Simulation summary

Compound	Space group	System	lab value	Method	Calculated band gap [eV]
Hf5RuZn4	P4/mmm	-	-	r2SCAN	0.00
Cd2SnSeS3	P1	-	-	SOGGA11-X	3.85
CaRh3Si2	Imma	-	-	r2SCAN	0.00
TlVI4	P-1	-	-	HSE06	0.89
B5PAs3Sb	R3m	(11-20) slab, slab thickness = 5.1 Å	-	HSE06	0.00
BaSrCaMoO6	F-43m	-	-	HSE06	3.44
Sr3Cu2Zn2As4	P-3m1	+2.4% biaxial strain in the (0001) plane, other dimensions held	-	r2SCAN	0.00
PbSnO3	I4/mcm	(001) biaxial strain, ε = +0.75%	unstrained PbSnO3 (Fd-3m): band gap 2.8 eV (powder, UV-vis diffuse reflectance)	HSE06	2.96
CrRh4	I4/m	(110) slab, slab thickness = 8.4 Å	-	PBEsol+DMFT	0.00
2H-MoTe2	P63/mmc	-	band gap 1.0 eV (2H)	HSEsol	1.16
KOH·H2O	P21/c	-	-	GW (G₀W₀@r²SCAN)	8.10
PbTh(PO4)2	P-1	-	-	HSE06	6.09
Sr4SnN4	P-1	-	-	HSE06	1.67
(H3O)K(HSO4)2	P2_1/c	-	-	HSE06	7.54
RhIr2	P-3m1	-	-	PBEsol	0.00
zinc-blende BeTe	-	structure relaxed at the r²SCAN level	band gap 2.8 eV (zinc blende, 300 K, indirect, optical reflection)	r²SCAN0	3.55